DFT results

| crystal | space group | system | functional | remark | volume [Å³/atom] | expt. |
|---|---|---|---|---|---|---|
| rhombohedral B2O6PtSr | R-3 | at 2 GPa | GGA-PBEsol | - | 11 | - |
| β-InSe | - | - | rev-vdW-DF2 | - | 30 | - |
| GaSbO4 | C2/m | - | PET-OMat-S (machine-learned potential) | - | 13 | - |
| monoclinic ordered In0.75Al0.25P0.75As0.25 | Cm | -1.2% biaxial strain in the (010) plane | r²SCAN | - | 25 | - |
| rhombohedral Ba2BiO6Sb | - | - | vdW-DF | - | 17 | volume 15.66 Å³/atom (diffraction) |
| rhombohedral CNb2Se2 | R-3m | - | r²SCAN+D3(BJ) | - | 17 | - |
| MgNiGaO4 | Imma | +1% biaxial strain in the (100) plane | GGA-PBEsol | - | 10 | - |
| tetragonal La2MgS4 | I-42d | - | r²SCAN | - | 23 | - |
| orthorhombic Bi3In2La | Cmmm | - | r²SCAN+rVV10 | - | 30 | - |
| tetragonal Au2CuTi3 | P4/nmm | - | r²SCAN | - | 16 | - |
| orthorhombic Ca3CdO4 | Cmmm | - | r²SCANh | - | 13 | - |
| orthorhombic In2LaPd | Cmcm | - | SevenNet-0 (machine-learned potential) | doubtful: it relaxed to a cell whose proportions differ from the given one's by over 8% | 24 | volume 23.24 Å³/atom (diffraction) |
| monoclinic BiCsKLaTe4 | P2/m | - | mBEEF | - | 42 | - |
| YNiSb1−xBix (x = 0.257) | F-43m | disordered solid solution | r²SCAN | - | 21 | - |
| FrNaPo | P4/nmm | - | r²SCAN+rVV10 | - | 43 | - |
| Mg2Cd3ZnO6 | C2/m | - | r²SCAN | - | 11 | - |